With r2SCAN+D3(BJ), we obtain for 1T-SnS2 (-1% (0001) biaxial strain) a volume of 22.6 Å³ per atom. With r2SCAN+rVV10, we obtain for B2SO6 (Ibam) a volume of 9.5 Å³ per atom. As measured, ZrH2 (I4/mmm) at ambient pressure has a volume of 9.25 Å³/atom (diffraction). Calculations on tetragonal ZrH2 (external pressure of 16 GPa) with r2SCAN yield a volume of 8.3 Å³ per atom. With r2SCAN, we obtain for BiSe2 (C2/m, #12) a volume of 30.8 Å³ per atom. With r2SCAN+rVV10, we obtain for Cs2Po (P42/mnm, #136) a volume of 74.7 Å³ per atom. Calculations on InNaO2 (R-3m, #166) with PET-OMAD-S (machine-learned potential) yield a volume of 12.5 Å³ per atom. Experiment gives unstrained BN (F-43m) a volume of 5.91 Å³/atom (diffraction). With PW91, we obtain for zinc blende BN (-1% (111) biaxial strain) a volume of 5.8 Å³ per atom. Calculations on Hf2CN (P4/mmm, #123) with PET-OMat-S (machine-learned potential) yield a volume of 12.1 Å³ per atom.